DFT results

compound  symmetry  system  experimental value  method  remark  result
cubic Ca3 Ir4 Sn4  I-43m  -  -  DFT-r2SCAN  -  total DOS at the Fermi energy calculated with SOC 0.65 per eV per atom
triclinic C<sub>10</sub>H<sub>8</sub>BCl<sub>2</sub>N<sub>2</sub>  P-1  -  -  r²SCAN+rVV10  -  mean Bader effective charge Q<sub>B</sub> of C 0.17 e; mean Bader effective charge Q<sub>B</sub> of H 0.09 e; mean Bader effective charge Q<sub>B</sub> of B 2.17 e; mean Bader effective charge Q<sub>B</sub> of N -1.57 e; mean Bader effective charge Q<sub>B</sub> of Cl -0.72 e
tetragonal Au1 Ga2 Pd1 Sr1  P4/nmm  -  -  DFT-r2SCAN  -  modulus of rigidity (G) 23.6 GPa; elastic modulus (E) 64.5 GPa; transverse contraction ratio 0.37; mass density 8.52 g cm⁻³; incompressibility K 81.4 GPa; universal anisotropic index 0.75
Sr2MgBi2  Cmc21  (110) surface, 9.4 Å film  -  r²SCAN+D3(BJ)-ATM  -  surface energy per unit area 0.86 J m-2
orthorhombic As4 Cs7 Ta1  Pmn2<sub>1</sub>  -  -  r²SCAN+rVV10  -  barycentre of the filled part of the As 4p band referenced to the valence band edge E<sub>v</sub> -1.19 eV
tetragonal Al1 Ru5 Ti4  P4/mmm  -  -  DFT-r2SCAN  -  interband ε<sub>2</sub> averaged over 800–2500 nm 13
orthorhombic Am2 O7 Sc1 Ta1  Imma  -  -  r²SCAN shifted to the HSE06 gap  -  real part of the refractive index for E ∥ a at 589 nm 2.29; refractive index along the b axis at 589 nm 2.19; real part of the refractive index for E ∥ c at 589 nm 2.24
cubic Ge4 Si1 Sn3  P-43m  -  -  evGW0  -  calculated E<sub>gap</sub> 0.50 eV
trigonal Si7 Zr10  P-31m  -  -  DFT-r2SCAN  -  interband ε<sub>2</sub> averaged over 800–2500 nm 31
orthorhombic Ge2 Hf3 P1  Immm  -  -  DFT-r2SCAN  -  distance between the nearest hafnium and phosphorus atoms 2.63 Å; distance between the nearest hafnium and germanium atoms 2.68 Å
hexagonal Ni1 Pt1 Y1  P-62m  -  -  DFT-r2SCAN  -  volume per atom 17.4 Å^3/atom
rhombohedral Ca3 O6 S1  R-3  lattice parameters set to Ca<sub>3</sub>SeO<sub>6</sub> values  -  LAK  -  electron effective mass m* 0.50 m0
hexagonal Nb2 O9 Sr4  P6<sub>3</sub>/m  -  -  DFT-r2SCAN  -  electric field gradient (EFG) V<sub>zz</sub> at niobium nuclei 8.38 ×10²¹ V/m²; Nb quadrupolar asymmetry parameter η<sub>Q</sub> 0.00; magnitude of e²qQ/h at the Nb site 64.8 MHz; highest-frequency Nb NQR line 10.8 MHz
Sb2Se2S  R-3m  holes  -  r²SCAN+SOC  The undoped crystal's own electrons and holes change the coefficient by 10 μV/K or more up to 10¹⁸ per cm³ at 300 K, up to 10¹⁹ at 600 K and up to 10²⁰ at 900 K, and the second set's often at heavier doping and lower temperature too. Those values hang on the gap, and on giving electrons and holes the same relaxation time. r2SCAN usually makes a gap too narrow. HSE06 gives these bands a gap of 0.18 eV  absolute Seebeck coefficient S(T = 600 K) at doping level N = 1e+19 cm⁻³ 215 μV K⁻¹; absolute Seebeck coefficient S(T = 600 K) at doping level N = 1e+20 cm⁻³ 191 μV K⁻¹; absolute Seebeck coefficient S(T = 600 K) at doping level N = 1e+21 cm⁻³ 82 μV K⁻¹
D022 TaPt<sub>3</sub>  I4/mmm  -  TaPt3 (Pmmn): volume 15.39 Å³/atom (diffraction)  DFT-r2SCAN  -  volume per atom 15.6 Å^3/atom
monoclinic K3 Np1 O9 Pu2  Cm  -  -  r²SCAN+U  -  net spin moment 0.00 μ_B/atom